Calculated properties

Formula; Space group; System; experiment; Method; Remark; Result
La2Cu3Ga5; P-4m2; -; -; r²SCAN; -; "Fermi-level DOS projected onto La 5d orbitals (per eV per La atom) 0.67; Fermi-level DOS projected onto La 4f orbitals (per eV per La atom) 0.097; Fermi-level DOS projected onto Cu 3d orbitals (per eV per Cu atom) 0.10; Fermi-level DOS projected onto Ga 4s orbitals (per eV per Ga atom) 0.057; Fermi-level DOS projected onto Ga 4p orbitals (per eV per Ga atom) 0.26"
orthorhombic Ni2La2Ca; Cmmm; -; -; MACE-MPA-0 (machine-learned potential); without LO-TO splitting; top zone-centre optical mode 117 cm^-1
cubic ordered Mg0.25Zn0.75Se; P-43m; -; -; GW (G0W0 from r2SCAN); -; "calculated minimum direct band gap 3.06 eV; quasiparticle residue at the top of the valence band 0.78; spectral weight of the quasiparticle peak at the CBM 0.81; bandgap calculated with spin–orbit coupling (SOC) 2.94 eV; calculated lowest direct energy gap with spin–orbit effects 2.94 eV"
WAl; P4/nmm; -; -; r²SCAN; -; volume per atom 15.3 A^3/atom
trigonal NpInMgBr6; P-31c; -; -; r2SCAN+U; -; "unsigned on-site spin magnetic moment (Np, w/ SOC) 3.65 μ_B; total spin magnetization with SOC 3.88 μB per formula unit"
cubic YN(100)/tetragonal K2PtCl4(001) interface; -; -; -; r2SCAN+rVV10; -; "interface separation energy 0.266 J m⁻²; shortest nearest-neighbour distance across the interface 2.72 Å; interface dipole potential step ΔV 1.81 eV"
Sr2YCoO6; I4/mmm; -; -; HSE; -; calculated electronic band gap 1.84 eV
trigonal AlBiTeO6; P312; (0001)-oriented surface; -; r²SCAN; -; surface energy per unit area 0.83 J m⁻²
PaS2I; Pmmn; -; -; r2SCAN+rVV10 shifted to the HSE06 gap; -; "long-wavelength refractive index 2.77; high-frequency dielectric constant 7.70; refractive index n (λ = 589 nm) 3.48; Δn (long-wavelength limit) 0.190; Δn(589 nm) 0.584; direct optical absorption onset E_onset at 1 μm⁻¹ 1.81 eV"
γ-indium monoselenide; R3m; -; band gap 1.26 eV (300 K, Photoluminescence); r2SCAN+D3; -; calculated electronic band gap 0.83 eV
orthorhombic Zr2HfN4; Cmcm; hole carriers; -; r2SCAN with spin–orbit coupling; The undoped crystal's own electrons and holes change the coefficient by 10 μV/K or more up to 10¹⁸ per cm³ at 300 K, up to 10¹⁹ at 600 K and up to 10²⁰ at 900 K, and the second set's often at heavier doping and lower temperature too. Those values, of which some even have their sign reversed, hang on the gap, and on giving electrons and holes the same relaxation time. r2SCAN usually makes a gap too narrow. HSE06 gives these bands a gap of 0.71 eV; "thermoelectric power at 600 K and a carrier density of 1e+18 cm⁻³ -52 μV/K; thermoelectric power at 600 K and a carrier density of 1e+19 cm⁻³ 188 μV/K; thermoelectric power at 600 K and a carrier density of 1e+20 cm⁻³ 236 μV/K; thermoelectric power at 600 K and a carrier density of 1e+21 cm⁻³ 87 μV/K"
orthorhombic ZnNa2S2; Ibam; electrons as charge carriers; -; r2SCAN with spin–orbit coupling; -; "maximum power factor per unit relaxation time (PF/τ) at 300 K 2.1 ×10¹⁰ W/(m K² s); maximum power factor per unit relaxation time (PF/τ) at 600 K 5.9 ×10¹⁰ W/(m K² s); maximum power factor per unit relaxation time (PF/τ) at 900 K 11 ×10¹⁰ W/(m K² s)"
Cu2MnAl Heusler alloy; Fm-3m; -; saturation moment per atom 1.03 μB (L21, spontaneous magnetisation at 4.2 or 5 K); rev-vdW-DF2; -; net magnetization 0.86 μB per atom
orthorhombic FeTaAs; Pnma; (013)-oriented surface; -; r²SCAN; -; electron work function 4.20 eV
orthorhombic Ru4Y3Si12; Cmce; -; -; GGA-PBEsol; -; "ρ (I ∥ a) at 300 K 150 uOhm cm; b-axis resistivity at 300 K 110 uOhm cm; ρ (I ∥ c) at 300 K 120 uOhm cm"
PdNiGe; P4/nmm; -0.75% biaxial strain in the (110) plane; -; PET-OMAD-S (machine-learned potential); without LO-TO splitting; top zone-centre optical mode 301 cm^-1
monoclinic HfGeN2O; Cc; -1.5% equibiaxial strain in (001), other strain components zero; -; GW (G0W0 from r2SCAN); -; calculated lowest direct band-gap energy E_dir 5.017 eV
tetragonal Cu4O3; I4_1/amd; -; volume 12.09 Å³/atom (diffraction); HSE; -; volume per atom 12.0 A^3/atom
monoclinic GeIrS4; C2/m; -; -; r2SCAN+rVV10; -; "unscreened plasma energy of the conduction electrons 2.67 eV; smallest principal Drude plasma energy ħω_p 1.67 eV; energy of the lowest plasmon mode 1.22 eV; transparency window width above the plasmon energy 0.00 eV; total solar absorptance of an opaque surface 68 %; luminous transmittance T_lum for a 10 nm thin film 64 %"
Y5ZnSi2; I4/mcm; -; -; r²SCAN; -; "Drude plasma energy ħΩ_p 1.86 eV; Fermi velocity v_F (rms) 2.16 ×10⁵ m/s; ρ·λ 32.8 ×10⁻¹⁶ Ω m²; smallest intraband plasma frequency 1.43 eV; largest intraband plasma frequency 2.05 eV; ρλ along the most favorable axis 27.6 ×10⁻¹⁶ Ω m²"
TaV3C2; Imma; -; -; r²SCAN; -; density of states at the Fermi level 0.65 per eV per atom
triclinic C30H28B2N2O4; P-1; -; -; r2SCAN+rVV10; -; "B/G ratio 2.53; longitudinal sound velocity 3.71 km/s; v_t 1.89 km/s; mean sound speed 2.12 km/s; T_Debye 305 K; minimum lattice thermal conductivity 0.98 W m-1 K-1"
Mg3Zr12Zn; P4/mmm; -; -; r²SCAN; -; "plasma frequency 2.3 eV; ⟨v_F²⟩^(1/2) 0.24 ×10⁶ m/s; sum of the spin-up and spin-down DOS at the Fermi energy 0.83 per eV per atom; electron-phonon coupling parameter λ_ep 0.56; transport e-ph coupling strength (λ_tr) 0.56; phonon energy at which the cumulative transport electron-phonon coupling reaches half its total 14 meV"
orthorhombic In4Au3Ca2Si2; Cmmm; -; -; r²SCAN; -; formation energy -0.50 eV per atom